{"compound": "K₂TiF₆", "space_group": "#186", "system": "holes", "method": "r2SCAN with spin–orbit coupling", "remark": "The holes are so heavy that they may hop rather than move in bands, which the calculation assumes", "peak relaxation-time-normalized power factor at 300 K [×10¹⁰ W/(m K² s)]": 11, "peak relaxation-time-normalized power factor at 600 K [×10¹⁰ W/(m K² s)]": 11, "peak relaxation-time-normalized power factor at 900 K [×10¹⁰ W/(m K² s)]": 11}
{"compound": "AgZnAsS₄", "space_group": "#82", "method": "G0W0+BSE", "exciton binding energy (lowest direct state) [eV]": 0.377, "E_X (lowest bright state) [eV]": 2.728, "refractive index at 589 nm including excitonic effects": 2.863}
{"compound": "Ima2 Sr2In2O5(100) on R3m BaTiO3(11-20)", "method": "r2SCAN+rVV10 with HSE06 band edges", "ΔE_v (film relative to the substrate) [eV]": 1.08, "ΔE_c (film relative to the substrate) [eV]": -0.290}
{"compound": "In₃AsSe₃", "space_group": "#8", "system": "holes", "method": "r2SCAN with spin–orbit coupling", "remark": "The undoped crystal's own electrons and holes change the coefficient by 10 μV/K or more up to 10¹⁸ per cm³ at 600 K and up to 10¹⁹ at 900 K, and the second set's often at heavier doping and lower temperature too. Those values, of which some even have their sign reversed, hang on the gap, and on giving electrons and holes the same relaxation time. r2SCAN usually makes a gap too narrow. HSE06 gives these bands a gap of 0.91 eV", "Seebeck coefficient at 600 K and a carrier concentration of 1e+18 cm⁻³ [μV K⁻¹]": 236, "Seebeck coefficient at 600 K and a carrier concentration of 1e+19 cm⁻³ [μV K⁻¹]": 450, "Seebeck coefficient at 600 K and a carrier concentration of 1e+20 cm⁻³ [μV K⁻¹]": 259, "Seebeck coefficient at 600 K and a carrier concentration of 1e+21 cm⁻³ [μV K⁻¹]": 66}
{"compound": "HoN", "space_group": "Fm-3m", "method": "LAK", "unit-cell edge length a [Å]": 4.895, "experimental value": "a = 4.87 Å (powder)"}
{"compound": "Ba₂SSe", "space_group": "#160", "method": "DFT (PBEsol)", "lowest optical-branch frequency at the BZ center (negative for an imaginary mode) [cm^-1]": 68.44, "lattice thermal conductivity at 300 K, averaged over x, y and z [W/m-K]": 3.127, "basal-plane (⊥ c) lattice thermal conductivity at T = 300 K [W/m-K]": 3.136, "lattice thermal conductivity κ_L along c at 300 K [W/m-K]": 3.108, "direction-averaged lattice contribution to the thermal conductivity at 300 K with every element isotopically pure [W/m-K]": 3.151}
{"compound": "BaRuGe₃", "space_group": "#107", "method": "r2SCAN meta-GGA", "Im ε_inter at ħω = 0.5 eV": 55, "Im ε_inter at ħω = 0.75 eV": 45, "Im ε_inter at ħω = 1 eV": 40, "Im ε_inter at ħω = 1.25 eV": 35, "Im ε_inter at ħω = 1.5 eV": 34, "Im ε_inter at ħω = 2 eV": 14}
{"compound": "Mg₃CdGe₈", "space_group": "#166", "method": "MACE-MPA-0 (machine-learned potential)", "Debye temperature from elastic wave velocities [K]": 219.7}
{"compound": "Mn₃Al₁₀", "space_group": "#194", "system": "j: 0.38, double counting: fixed, bands: pbesol, kelvin: 600", "method": "PBEsol+DMFT at 600 K with J = 0.38 eV and a fixed double counting", "magnetic-ion character at the poorer band edge in DMFT, set to 0 if gapless or if a wide band determines the gap [%]": 0.00}
{"compound": "PbO₂", "space_group": "#11", "method": "r2SCAN+rVV10", "elastic constant C46 [GPa]": 1.1}
{"compound": "Pd7AuP2", "space_group": "I4/mmm", "method": "r2SCAN meta-GGA", "Im ε_inter at ħω = 3 eV": 12, "Im ε_inter at ħω = 5 eV": 5.6}
{"compound": "ScHfZrCu", "space_group": "#99", "method": "r2SCAN meta-GGA", "nearest-neighbour Hf–Cu distance [Å]": 2.78, "nearest-neighbour Sc–Cu distance [Å]": 2.83, "nearest-neighbour Hf–Zr distance [Å]": 3.11}
{"compound": "TaVC₂", "space_group": "#166", "method": "r2SCAN meta-GGA", "remark": "without LO-TO splitting", "highest Γ-point phonon frequency [cm^-1]": 709}
{"compound": "MgAu₅Sb", "space_group": "#123", "method": "r2SCAN meta-GGA", "average interband contribution to Im(ε) in the 800–2500 nm range": 43}
{"compound": "Pd₂B(110) on In₂Se₃(101̄0)", "method": "r2SCAN+rVV10 with HSE06 band edges", "remark": "this method failed a lab check: a barrier's change between two metals on one substrate", "Schottky barrier Φ_n [eV]": 0.753, "Schottky barrier Φ_p [eV]": 1.11}
{"compound": "Nd₃MoO₇", "space_group": "#19", "method": "r2SCAN+U", "energy separation to the next valence band of the same spin [eV]": 0.00}